[r2SCAN+rVV10 with HSE06 band edges] Ni(111) on TiO2(110) (brookite structure): φBn = 0.539 eV [measured: Ni on TiO2 (rutile): Schottky barrier for electrons = 1.1 eV (film, 298 K, effective barrier, thermally grown oxide on Ti, current-voltage)]
[HSE06 + SOC] BaTaVO₆ (P3, trigonal), n-type conduction (remark: The electrons are so heavy that they may hop rather than move in bands, which the calculation assumes): thermoelectric power at 900 K and a carrier density of 1e+18 cm⁻³ = -886 μV K⁻¹, thermoelectric power at 900 K and a carrier density of 1e+19 cm⁻³ = -687 μV K⁻¹, thermoelectric power at 900 K and a carrier density of 1e+20 cm⁻³ = -489 μV K⁻¹, thermoelectric power at 900 K and a carrier density of 1e+21 cm⁻³ = -291 μV K⁻¹
[Eliashberg theory (on r2SCAN's linear response, with PBEsol's spin-orbit correction)] 1T-TiTe₂ (P3̄m1, trigonal), spin-orbit: if heavy: isotropic Eliashberg Tc (r2SCAN, SOC-corrected where applicable) = 0.0 K, superconducting transition temperature from anisotropic Eliashberg theory in r2SCAN, including any correction for spin-orbit coupling = 0.0 K, λep (r2SCAN, with any SOC correction) = 0.30, logarithmic average phonon frequency ω_log in r2SCAN, including any spin-orbit correction = 14.0 meV, γ (r2SCAN, with SOC correction if any) = 3.70 mJ/(mol K²), r2SCAN λ⟨ω²⟩ with spin-orbit correction where applied = 79 meV²
[r2SCAN+U+rVV10] RbMnI2Cl (P4/mmm): shortest Mn–Cl distance = 2.47 angstrom, shortest Mn–I distance = 2.93 angstrom, shortest Rb–I distance = 3.83 angstrom
[r2SCAN shifted to the HSE06 gap] SrMgBe2F8 (C2/m): n (E ∥ b, λ = 589 nm) = 1.37, index of refraction at 589 nm approximately perpendicular to the bc-plane = 1.37, n (λ = 589 nm, E at 5° to c) = 1.38
[DFT (r2SCAN)] NaGeTeO₅ (C2/c, monoclinic): interband part of Im ε(ω) at a photon energy of 0.5 eV = 15, interband part of Im ε(ω) at a photon energy of 0.75 eV = 4.2, interband part of Im ε(ω) at a photon energy of 1 eV = 1.4, interband part of Im ε(ω) at a photon energy of 1.25 eV = 0.78, interband part of Im ε(ω) at a photon energy of 1.5 eV = 0.55, interband part of Im ε(ω) at a photon energy of 2 eV = 0.14
[DFT (r2SCAN)] UVP (Pnma, orthorhombic): free-carrier plasma frequency = 2.45 eV, RMS Fermi velocity = 2.07 ×10⁵ m/s, ρ·λ = 18.2 ×10⁻¹⁶ Ω m², plasma frequency along the direction where it is lowest = 1.79 eV, largest principal value of ωp = 3.04 eV, ρ × λ (best axis) = 12.1 ×10⁻¹⁶ Ω m²
[DFT (r2SCAN)] SrTeO₃ (P2₁/c, monoclinic): V/N = 17.2 A^3/atom [measured: SrTeO3 (C2): volume = 17.89 Å³/atom (295 K, diffraction)]
[HSE06 + SOC] Mo₃Te₂S₄ (P3m1, trigonal), n-type conduction: thermoelectric power at room temperature and a carrier density of 1e+18 cm⁻³ = 4 μV K⁻¹, thermoelectric power at room temperature and a carrier density of 1e+19 cm⁻³ = 4 μV K⁻¹, thermoelectric power at room temperature and a carrier density of 1e+20 cm⁻³ = 5 μV K⁻¹, thermoelectric power at room temperature and a carrier density of 1e+21 cm⁻³ = -20 μV K⁻¹
[r2SCAN+rVV10 with HSE06 band edges] F-43m ZnTe(110) on P21/m PbTi3O7(100): valence band lineup (ZnTe measured from PbTi₃O₇) = 1.14 eV, conduction band lineup (ZnTe measured from PbTi₃O₇) = -0.11 eV
[r2SCAN shifted to the HSE06 gap + SOC] CsYTe₂ (R3̄m, rhombohedral): ordinary index no at 589 nm (E ⊥ c) = 2.83, refractive index for 589 nm light polarised parallel to the c-axis = 2.62
[DFT (r2SCAN)] K₃Cu₂PdF₉ (P4/mmm, tetragonal): energy offset ΔE to the next same-spin valence band = 0.00 eV
[r2SCAN with HSE06 band edges] theta-Al₂O₃, Mg incorporated on the Al sublattice, site 4i at 0.34 0 0.18, in the growth that favours it most (remark: further charges may be stable): defect formation energy ΔHD,q (q = 0, EF = EV) = 1.86 eV, defect formation energy ΔHD,q (q = -1, EF = EV) = 3.32 eV
[PET-OMat-S (machine-learned potential)] SrCr₂C₂ (I4/mmm, tetragonal), -1% biaxial strain in the (001) plane: V/N = 14.1 A^3/atom
[DFT (r2SCAN)] Sc4MnPt5 (P4/mmm): Sc 3d contribution to N(EF) in states per eV per Sc atom = 0.45, Mn 3d contribution to N(EF) in states per eV per Mn atom = 0.19, Pt 5d contribution to N(EF) in states per eV per Pt atom = 0.22
[PET-MAD-S 1.6 (machine-learned potential)] CsAcTe₂ (R3̄m, rhombohedral): V/N = 45.3 A^3/atom
[r2SCAN shifted to the HSE06 gap] Li₂GeS₃ (Cmc2₁, orthorhombic): direct-transition absorption onset at α = 1 × 10⁴ cm⁻¹ = 3.84 eV, calculated absorption threshold measured from the band-gap energy = 0.33 eV, direct-transition absorption onset at α = 10 × 10⁴ cm⁻¹ = 4.06 eV, α_direct at λ = 589 nm = 0.00 per μm, ideal solar conversion efficiency of a 0.5 micron thick PV cell without phonon-assisted absorption = 0.2 %
[hybrid DFT (HSE06)] D019 Fe₃Ga (P6₃/mmc, hexagonal), -0.8% biaxial strain in the (10-10) plane (remark: doubtful): energy relative to the unstrained structure = 1.209 meV/atom, mean biaxial stress (tension positive) = -2.002 GPa
[r2SCAN+rVV10] amorphous Te-Ge-S (26 at.% Ge and 25 at.% S, balance Te) (remark: a learned potential made the glass; this method failed its lab check; its conductivities tend to be low): Allen–Feldman thermal conductivity κAF at T = 100 K = 0.116 W/m-K, Allen–Feldman thermal conductivity κAF at T = 150 K = 0.122 W/m-K, Allen–Feldman thermal conductivity κAF at T = 200 K = 0.125 W/m-K, Allen–Feldman thermal conductivity κAF at T = 250 K = 0.126 W/m-K, Allen–Feldman thermal conductivity κAF at T = 400 K = 0.128 W/m-K, Allen–Feldman thermal conductivity κAF at T = 500 K = 0.128 W/m-K
[DFT (r2SCAN)] Y₂FeNiC (P4/mmm, tetragonal): logarithmic volume derivative of the magnetic moment = 1.43, hydrostatic bulk modulus = 102 GPa
[hybrid DFT (HSE06)] La₃SnO (Pm3̄m, cubic), -0.8% biaxial strain in the (001) plane (remark: without LO-TO splitting): maximum zone-center phonon frequency (no LO-TO splitting) = 365 cm⁻¹
[r2SCAN+U] NiCO₃ (R3̄c, rhombohedral): shear modulus = 77.4 GPa, elastic modulus (E) = 197 GPa, Poisson ratio = 0.27, volumetric mass density = 4.38 g/cm³, hydrostatic bulk modulus = 140 GPa, AU = 0.70 [measured: density = 4.3886 g/cm³ (calcite type, 299 K, X-ray), bulk modulus = 131 GPa]
[DFT (r2SCAN)] Nb₄MoMn₅ (P4/mmm, tetragonal): real part of the dielectric function at 633 nm = 8.1, absorptive part ε2 of the complex permittivity for 633 nm light = 34
[r2SCAN+rVV10] Y₂BiSb (I4₁/amd, tetragonal): real part of the dielectric function at 633 nm = 8.9, absorptive part ε2 of the complex permittivity for 633 nm light = 12
[hybrid DFT (HSE06)] Ba₃CaIrO₆ (R3̄c, rhombohedral): ε_inf = 4.36, index of refraction = 2.09, optical anisotropy Δn = 0.045, reflectance R (hν < Eg) = 0.124, electronic dipole polarizability = 22.5 Å³ per formula unit
[DFT (r2SCAN)] FeCo2B (Pnma): volume magnetization μ0M = 1.70 T, DOS spin polarization at EF = -55 %
[DFT (r2SCAN)] MnGaSn (I4/mmm, tetragonal), 119Sn Mössbauer spectrum: Sn isomer shift δ (vs. CaSnO₃ or SnO₂) = 2.10 mm/s, tin quadrupole splitting Δ = 0.93 mm/s, Vzz(Sn) = -11.2 ×10²¹ V/m², η of the EFG at Sn = 0.00
[DFT (r2SCAN)] LaScGe (I4/mmm): highest phonon frequency ω_max = 254 cm⁻¹, average phonon frequency = 132 cm⁻¹, Debye temperature θD from the average phonon frequency = 254 K, largest gap in the vibrational density of states (VDOS) = 0 cm⁻¹, zero-point vibrational energy = 24.6 meV/atom, specific heat cv at 298 K = 0.281 J g⁻¹ K⁻¹
[DFT (r2SCAN)] CoNi4Ru (C2/m): free-carrier plasma frequency = 4.85 eV, RMS Fermi velocity = 3.93 ×10⁵ m/s, ρ·λ = 9.84 ×10⁻¹⁶ Ω m², plasma frequency along the direction where it is lowest = 4.11 eV, largest principal value of ωp = 5.37 eV, ρ × λ (best axis) = 7.87 ×10⁻¹⁶ Ω m²
[r2SCAN with HSE06 band edges] chalcopyrite AgGaS₂, Ga monovacancy, in the growth that favours it most (remark: further charges may be stable): defect formation energy ΔHD,q (q = +3, EF = EV) = 1.89 eV, defect formation energy ΔHD,q (q = +2, EF = EV) = 1.86 eV, defect formation energy ΔHD,q (q = +1, EF = EV) = 1.86 eV, defect formation energy ΔHD,q (q = 0, EF = EV) = 2.50 eV, defect formation energy ΔHD,q (q = -2, EF = EV) = 4.54 eV
[HSE06 + SOC] hexagonal Laves phase HfAl₂: intrinsic Seebeck coefficient at 600 K with DOS scattering = -27 μV K⁻¹, intrinsic Seebeck coefficient at 900 K with DOS scattering = -32 μV K⁻¹
[DFT (r2SCAN)] SrRh₂B₂N (I4/mmm, tetragonal): interband part of Im ε(ω) at a photon energy of 3 eV = 12, interband part of Im ε(ω) at a photon energy of 5 eV = 5.7